{"formula": "rhombohedral Tm(HCO2)3", "sg": "R3m, rhombohedral", "case": "conduction-band electrons", "xc": "r2SCAN+SOC", "thermoelectric power at 300 K and a carrier density of 1e+18 cm⁻³ [μV/K]": -586, "thermoelectric power at 300 K and a carrier density of 1e+19 cm⁻³ [μV/K]": -389, "thermoelectric power at 300 K and a carrier density of 1e+20 cm⁻³ [μV/K]": -200, "thermoelectric power at 300 K and a carrier density of 1e+21 cm⁻³ [μV/K]": -62}
{"formula": "rhombohedral In4Al3Sb3As4", "sg": "R3m, rhombohedral", "xc": "PET-OMat-S (machine-learned potential)", "lowest Γ-point phonon frequency excluding acoustic modes (imaginary reported as negative) [cm⁻¹]": 23.89}
{"formula": "K3ScU2Se6", "sg": "C2/m", "xc": "r2SCAN+rVV10", "magnetic moment per atom [μB/atom]": 0.5}
{"formula": "clinopyroxene MgGeO3", "sg": "C2/c, monoclinic", "case": "substitutional iron impurity at the magnesium site, 4e (0, 0.09, 0.25), under optimal growth conditions for forming this defect", "xc": "r2SCAN with HSE06 band edges", "formation energy in the +2 charge state with the Fermi level at the valence band maximum [eV]": -2.44, "formation energy in the +1 charge state with the Fermi level at the valence band maximum [eV]": -2.46}
{"formula": "monoclinic InGaZnO4", "sg": "P2/m, monoclinic", "case": "aluminum–vacancy complex (Al_Zn–Vac_O), ordered alloy", "xc": "PBE0", "trap level Et − Ev (3+/+) [eV]": 2.70}
{"formula": "A-site-ordered perovskite NaCu3V4O12", "xc": "r²SCAN", "Bader volume averaged over Na sites [Å³]": 7.3, "Bader volume averaged over Cu sites [Å³]": 9.1, "Bader volume averaged over V sites [Å³]": 6.5, "Bader volume averaged over O sites [Å³]": 10.6}
{"formula": "hexagonal ZnWN2(10-13) surface", "sg": "P63mc, hexagonal", "xc": "r²SCAN", "surface energy γ [J/m²]": 2.3}
{"formula": "SrPuCl4", "sg": "C2/c", "xc": "r2SCAN+rVV10", "magnetic moment at the Pu site [μ_B]": 5.37}
{"formula": "trigonal Pd2InSe3", "sg": "P-3m1, trigonal", "xc": "r²SCAN", "optical reflectivity R at 450 nm [%]": 58, "optical reflectivity R at 550 nm [%]": 53, "optical reflectivity R at 633 nm [%]": 52, "optical reflectivity R at 650 nm [%]": 52}
{"formula": "cubic MgCd7Te8", "sg": "F-43m, cubic", "case": "substitutional lithium impurity at the cadmium site, 24g position, fractional coordinates 0.0, 0.25, 0.25, growth environment where the defect forms most readily", "xc": "r2SCAN+rVV10 with HSE06 band edges", "midgap formation energy [eV]": 0.22}
{"formula": "orthorhombic SrZnO2", "sg": "Cmcm, orthorhombic", "xc": "HSE", "theoretical lowest direct bandgap [eV]": 3.722, "expt.": "SrZnO2 (Pnma): band gap = 3.95 eV (nanostructure, optical absorption edge)"}
{"formula": "NiPtSi2", "sg": "P21/m", "xc": "r²SCAN", "Tc with μ* = 0.10 [K]": 1.1, "Tc with μ* = 0.16 [K]": 0.20}
{"formula": "tetragonal Ca2MgZn7", "sg": "P-4m2, tetragonal", "xc": "r²SCAN", "optical reflectivity R at 450 nm [%]": 58, "optical reflectivity R at 550 nm [%]": 75, "optical reflectivity R at 633 nm [%]": 82, "optical reflectivity R at 650 nm [%]": 82}
{"formula": "trigonal Ba2NiSn6", "sg": "P-3m1, trigonal", "xc": "r²SCAN", "C11 [GPa]": 46.2, "C12 [GPa]": 16.8, "C13 [GPa]": 22.4, "C33 [GPa]": 90.3, "C44 [GPa]": 21.2, "C14 [GPa]": 1.1}
{"formula": "tetragonal HfTiSi", "sg": "P4/nmm, tetragonal", "xc": "mBEEF", "formation enthalpy [eV per atom]": -0.4}
{"formula": "hexagonal Ca3(BO3)As", "sg": "P63/mmc, hexagonal", "xc": "r²SCAN", "298 K rms displacement ⟨u_c²⟩^(1/2) of oxygen atoms [angstrom]": 0.107, "√⟨u_⊥c²⟩ of O at 298 K [angstrom]": 0.085}
{"formula": "tetragonal ZnAlBO4", "sg": "I-4, tetragonal", "case": "ε_biax = -0.8% in the (001) plane", "xc": "GGA-PBEsol", "lowest Γ-point phonon frequency excluding acoustic modes (imaginary reported as negative) [cm⁻¹]": 182.8, "ε∞ (isotropic average)": 3.177, "n_avg (long-wavelength limit, mean over directions)": 1.782, "optical anisotropy Δn (ne − no)": -0.001}
{"formula": "film of Ag (111) [Fm-3m] on SiC (110) [F-43m]", "xc": "r2SCAN+rVV10", "remark": "this method failed a lab check: work of separation", "work per unit area to separate the interface into two free surfaces [J/m²]": 1.86}
{"formula": "rhombohedral RbRhS2", "sg": "R-3m, rhombohedral", "xc": "GGA-PBEsol", "theoretical lowest direct bandgap [eV]": 1.179}
{"formula": "orthorhombic LiLa4NiO8(110) surface", "sg": "Cmmm, orthorhombic", "case": "terminated by a half-occupied layer of Li over La, from the bulk band edges", "xc": "HSE", "surface ionization potential [eV]": 4.5}
{"formula": "triclinic CaCoIr3Sn2Sb10", "sg": "P1, triclinic", "xc": "r²SCAN", "cell volume per atom [Å³ per atom]": 24}
{"formula": "trigonal BiAs5Se6Te3", "sg": "P3m1, trigonal", "xc": "HSE06+D3", "theoretical band-gap energy [eV]": 0.7}
{"formula": "Si1−xGex (x = 0.65625)–Si1−xGex (x = 0.25) heterointerface grown on Si0.75Ge0.25(001)", "xc": "HSE06+SOC", "conduction-band offset (second layer minus the first layer) [eV]": -0.191, "valence-band offset (first layer minus the second layer) [eV]": 0.422, "theoretical energy gap of the first layer [eV]": 0.789, "theoretical energy gap of the second layer [eV]": 1.02}
{"formula": "Rb2Co[B6O7(OH)6]2·4H2O", "sg": "P-1", "xc": "r2SCAN+U", "energy above the ground-state hull [meV/atom]": 0.0, "ρ [g/cm3]": 2.34}